Calculated properties

1. RbSeBr3 (space group P1): r2SCAN+rVV10 hole mass (at 13° from [110]) 3.2 m_e, hole mass (at 7° from [101]) 5.5 m_e, hole mass (at 6° from [011]) 20 m_e
2. Y8As3S4 (space group C2/m): r2SCAN electrons per atom (filled shells, Y 4d) 2.1, electrons per atom (filled shells, As 4s) 1.5, band centre from the Fermi level (filled shells, As 4s) -11.42 eV, electrons per atom (filled shells, As 4p) 3.9, band centre from the Fermi level (filled shells, As 4p) -3.29 eV, electrons per atom (filled shells, S 3p) 4.7
3. fluorite-type PtSn2: PBEsol volume 22.5 Å³/atom; vs lab value: volume = 22.19 Å³/atom (diffraction)
4. SrGeO4H2 (space group I-42d): r2SCAN mean Bader charge (Sr) 1.68 e, mean Bader charge (Ge) 2.43 e, mean Bader charge (O) -1.34 e, mean Bader charge (H) 0.64 e
5. BaAuZn2 (space group Cmcm): r2SCAN states at the Fermi level per eV per atom of its element (Ba 5d) 0.80, states at the Fermi level per eV per atom of its element (Au 5d) 0.058, states at the Fermi level per eV per atom of its element (Zn 3d) 0.006
6. NiCu4Au2 (space group I4/mmm): r2SCAN permittivity at 633 nm (ε1) -8.5, permittivity at 633 nm (ε2) 21
7. TiNbGa6 (space group P4/mmm): r2SCAN plasma frequency 3.19 eV, rms Fermi velocity 5.50 ×10⁵ m/s, resistivity times mean free path 27.1 ×10⁻¹⁶ Ω m², lowest plasma frequency 2.99 eV, highest plasma frequency 3.29 eV, resistivity times mean free path along best axis 25.5 ×10⁻¹⁶ Ω m²
8. HgIn2SnS6 (space group I4_1/amd): r2SCAN density 5.11 g/cm³, energy above competing phases 21 meV/atom, cohesive energy 3.20 eV/atom